compound & symmetry & case & functional & result & expt. \\
\hline
chalcopyrite LiInS₂ & - & - & PET-OMat-S (machine-learned potential) & G_VRH 17.40 GPa; Hill-averaged Young's modulus 45.11 GPa; c11 49.45 GPa; c12 27.36 GPa; c13 31.42 GPa; c33 54.18 GPa & - \\
trigonal CGeSi₄ & #156 & - & PET-OMAD-S (machine-learned potential) & G_VRH 55.03 GPa; Hill-averaged Young's modulus 139.7 GPa; c11 164.6 GPa; c12 56.01 GPa; c13 61.26 GPa; c33 233.5 GPa & - \\
Zr2Cd3 & P4/nmm & - & MACE-MPA-0 (machine-learned potential) & G_VRH 28.57 GPa; Hill-averaged Young's modulus 74.91 GPa; c11 106.1 GPa; c12 41.58 GPa; c13 54.40 GPa; c33 82.45 GPa & - \\
trigonal NiSnSb₂ & #156 & - & MACE-MPA-0 (machine-learned potential) & G_VRH 12.51 GPa; Hill-averaged Young's modulus 34.68 GPa; c11 74.62 GPa; c12 49.03 GPa; c13 31.80 GPa; c33 83.92 GPa & - \\
Sc2Rh6B & Fm-3m & - & PET-MAD-S 1.6 (machine-learned potential) & G_VRH 78.53 GPa; Hill-averaged Young's modulus 208.6 GPa; c11 293.0 GPa; c12 157.4 GPa; c44 86.63 GPa; Poisson's ratio (Voigt–Reuss–Hill average) 0.328 & - \\
monoclinic CrNbCN & #12 & - & MACE-MPA-0 (machine-learned potential) & G_VRH 84.41 GPa; Hill-averaged Young's modulus 223.1 GPa; Poisson's ratio (Voigt–Reuss–Hill average) 0.322; longitudinal acoustic velocity (polycrystalline average) 6.621 km/s; transverse acoustic velocity vT in polycrystalline form 3.395 km/s; Debye temperature ΘD from the average sound velocity 531.1 K & - \\
tetragonal Zr₃CuZn₂ & #123 & - & MACE-MPA-0 (machine-learned potential) & G_VRH 39.71 GPa; Hill-averaged Young's modulus 105.5 GPa; c11 127.0 GPa; c12 90.99 GPa; c13 90.80 GPa; c33 125.2 GPa & - \\
orthorhombic MnPtCo₄ & #65 & - & PET-OMat-S (machine-learned potential) & G_VRH 86.01 GPa; Hill-averaged Young's modulus 220.7 GPa; Poisson's ratio (Voigt–Reuss–Hill average) 0.283; longitudinal acoustic velocity (polycrystalline average) 5.053 km/s; transverse acoustic velocity vT in polycrystalline form 2.781 km/s; Debye temperature ΘD from the average sound velocity 402.1 K & - \\
SbAsN2O2 & P1 & - & MACE-MPA-0 (machine-learned potential) & G_VRH 10.14 GPa; Hill-averaged Young's modulus 25.32 GPa; alloy formation enthalpy from the Cc parent compounds SbNO and AsNO -3.127 meV atom⁻¹; Poisson's ratio (Voigt–Reuss–Hill average) 0.248; longitudinal acoustic velocity (polycrystalline average) 2.894 km/s; transverse acoustic velocity vT in polycrystalline form 1.675 km/s & - \\
orthorhombic Ta₄MoW & #65 & - & EAM (force field) & G_VRH 84.98 GPa; Hill-averaged Young's modulus 225.7 GPa; highest Gamma-point phonon wavenumber of the calculated cell 205.0 1/cm; alloy formation enthalpy from the Cmmm parent compounds Ta₅W and Mo₅W -29.71 meV atom⁻¹; Poisson's ratio (Voigt–Reuss–Hill average) 0.328; longitudinal acoustic velocity (polycrystalline average) 4.527 km/s & - \\
KNa4I5 & R-3m & - & PET-MAD-S 1.6 (machine-learned potential) & G_VRH 10.01 GPa; Hill-averaged Young's modulus 25.06 GPa; c11 28.68 GPa; c12 9.24 GPa; c13 11.86 GPa; c33 28.57 GPa & - \\
trigonal SrPbTeO₆ & #149 & - & MACE-MPA-0 (machine-learned potential) & G_VRH 37.75 GPa; Hill-averaged Young's modulus 97.71 GPa; c11 179.5 GPa; c12 96.74 GPa; c13 34.72 GPa; c33 91.12 GPa & - \\
monoclinic CaGeTeSe & #10 & - & PET-MAD-S 1.6 (machine-learned potential) & G_VRH 32.38 GPa; Hill-averaged Young's modulus 79.49 GPa; highest Gamma-point phonon wavenumber of the calculated cell 235.4 1/cm; Poisson's ratio (Voigt–Reuss–Hill average) 0.227; longitudinal acoustic velocity (polycrystalline average) 4.364 km/s; transverse acoustic velocity vT in polycrystalline form 2.592 km/s & - \\
V3Mo4 & R-3 & - & PET-OMAD-S (machine-learned potential) & G_VRH 62.48 GPa; Hill-averaged Young's modulus 171.4 GPa; c11 301.0 GPa; c12 173.0 GPa; c13 193.1 GPa; c33 282.4 GPa & - \\
Fe & Fm-3m & at 7.5 GPa & PET-OMAD-S (machine-learned potential) & G_VRH 216.8 GPa; Hill-averaged Young's modulus 535.7 GPa; c11 546.8 GPa; c12 233.3 GPa; c44 269.3 GPa; Poisson's ratio (Voigt–Reuss–Hill average) 0.236 & Fe (Im-3m): shear modulus 82.2 GPa (averaged from the elastic constants by Kröner's method, at room temperature, by resonant ultrasound spectroscopy, on a single crystal); Fe (α, Im-3m) at ambient pressure: Young's modulus 200 GPa, Poisson's ratio 0.28 (293 K) \\
tetragonal Sr₄CaCu & #123 & - & PET-OMAD-S (machine-learned potential) & G_VRH 9.12 GPa; Hill-averaged Young's modulus 23.06 GPa; c11 39.28 GPa; c12 2.30 GPa; c13 9.19 GPa; c33 27.45 GPa & - \\
Hg4Se3S & Cm & - & PBEsol & G_VRH 14.19 GPa; Hill-averaged Young's modulus 39.06 GPa; highest Gamma-point phonon wavenumber of the calculated cell 239.2 1/cm; alloy formation enthalpy from the P63mc parent compounds HgSe and HgS 4.393 meV atom⁻¹; Poisson's ratio (Voigt–Reuss–Hill average) 0.377; longitudinal acoustic velocity (polycrystalline average) 3.002 km/s & - \\
rhombohedral LuInSe₂ & #166 & - & PET-OMat-S (machine-learned potential) & G_VRH 22.21 GPa; Hill-averaged Young's modulus 55.99 GPa; c11 70.15 GPa; c12 19.50 GPa; c13 25.29 GPa; c33 70.66 GPa & - \\
tetragonal Au₄CuSi & #123 & - & PET-OMat-S (machine-learned potential) & G_VRH 8.17 GPa; Hill-averaged Young's modulus 23.89 GPa; c11 128.5 GPa; c12 80.00 GPa; c13 104.8 GPa; c33 109.0 GPa & - \\
monoclinic Ba₂Ca₂IBr₇ & #8 & - & PET-OMat-S+D3(BJ) (machine-learned potential) & G_VRH 6.03 GPa; Hill-averaged Young's modulus 15.51 GPa; Poisson's ratio (Voigt–Reuss–Hill average) 0.286 & - \\
cubic Ca₈Rh & #225 & - & PBEsol & G_VRH 8.84 GPa; Hill-averaged Young's modulus 23.06 GPa; c11 26.89 GPa; c12 15.89 GPa; c44 12.16 GPa; Poisson's ratio (Voigt–Reuss–Hill average) 0.303 & - \\
rhombohedral Cd₂Hg₃Te₅ & #160 & - & PET-MAD-S 1.6+D3(BJ) (machine-learned potential) & G_VRH 9.19 GPa; Hill-averaged Young's modulus 25.65 GPa; c11 58.75 GPa; c12 34.16 GPa; c13 29.39 GPa; c33 64.70 GPa & - \\
orthorhombic Mn₂Ni₃Au₃ & #47 & - & MACE-MPA-0 (machine-learned potential) & G_VRH 61.79 GPa; Hill-averaged Young's modulus 163.0 GPa; Poisson's ratio (Voigt–Reuss–Hill average) 0.319; longitudinal acoustic velocity (polycrystalline average) 4.287 km/s; transverse acoustic velocity vT in polycrystalline form 2.211 km/s; Debye temperature ΘD from the average sound velocity 303.0 K & - \\
hexagonal Zn₃Al & #194 & - & PET-OMat-S (machine-learned potential) & G_VRH 14.02 GPa; Hill-averaged Young's modulus 39.29 GPa; c11 103.6 GPa; c12 66.41 GPa; c13 53.87 GPa; c33 68.52 GPa & - \\